[r²SCAN] La3Pd4Si4 in Immm: calculated band gap = 0.0 eV [observed: band gap = 0 eV (a metal, no gap)]